* β-Y2NCl3 (C2/m), +1.2% uniaxial strain along [010]: PET-OMAD-S (machine-learned potential) volume per atom 22.2 Å^3/atom; vs observed: unstrained Y2NCl3 (C2/m): volume = 21.86 Å³/atom (diffraction)
* Re$_7$Si$_6$U$_4$ (Im$\bar{3}$m): DFT (r2SCAN) volume per atom 16.4 Å^3/atom; vs observed: volume = 16.36 Å³/atom (diffraction)
* Cd$_3$STe$_3$Zn (Pmm2), [001] axis strained uniaxially by +2%: Stillinger-Weber (force field) volume per atom 30.1 Å^3/atom
* PtSe$_6$SnTi (P3m1): HSE06+D3(BJ) volume per atom 21.7 Å^3/atom
* MgVSiO4 (Imma): r²SCAN+U volume per atom 9.9 Å^3/atom
* BaClHO (P6$_3$mc): DFT (PBEsol) volume per atom 21.1 Å^3/atom
* OsS$_2$ (Pnnm): DFT (r2SCAN) volume per atom 15.5 Å^3/atom; vs observed: OsS2 (Pa-3): volume = 14.79 Å³/atom (diffraction)
* AgGa$_3$Nd (I4mm): r²SCAN+rVV10 volume per atom 19.7 Å^3/atom
* Mo$_2$NbTa$_2$W (Cmmm): optPBE-vdW volume per atom 17.0 Å^3/atom
* PtSiV (Pnma): DFT (r2SCAN) volume per atom 14.4 Å^3/atom
* Ba$_2$Cl$_2$PTl (P$\bar{6}$m2), [1$\bar{1}$00] axis strained uniaxially by -2.25%: DFT (PBEsol) volume per atom 33.2 Å^3/atom
* Pt$_3$Re (I4/mmm): DFT (r2SCAN) volume per atom 14.9 Å^3/atom
* SiTe$_8$W$_4$ (F$\bar{4}$3m): r²SCAN+rVV10 volume per atom 24.6 Å^3/atom
* Ta4CoB (P4/mcc): DFT (r2SCAN) volume per atom 14.5 Å^3/atom
* Cu$_3$FeS$_2$Se$_2$ (Cmm2), (1,1) superlattice: hybrid DFT (HSE06) volume per atom 20.8 Å^3/atom
* Hf2TiN3 (Immm): SG4 volume per atom 10.7 Å^3/atom
* Ba2YNpO6 (C2/m): r²SCAN+U volume per atom 16.4 Å^3/atom
* Ga$_3$Nb$_4$ (P6/mmm): PET-OMAD-S (machine-learned potential) volume per atom 16.1 Å^3/atom
* PdSb (Cmcm): PET-OMat-S (machine-learned potential) volume per atom 21.1 Å^3/atom; vs observed: PdSb (P63/mmc): volume = 20.10 Å³/atom (diffraction)
* AuBr$_3$I$_4$K$_8$ (R$\bar{3}$m): r²SCAN+rVV10 volume per atom 38.9 Å^3/atom
* MgPt (P6$_3$/mmc): DFT (r2SCAN) volume per atom 16.9 Å^3/atom
* In2Se5 (I4/m): DFT (PBEsol) volume per atom 26.6 Å^3/atom
* Fe$_7$Ge (I4/mmm): DFT (r2SCAN) volume per atom 12.1 Å^3/atom
* Cs$_4$IrS$_4$ (C2/m): HISS (remark: not the ground state) volume per atom 35.9 Å^3/atom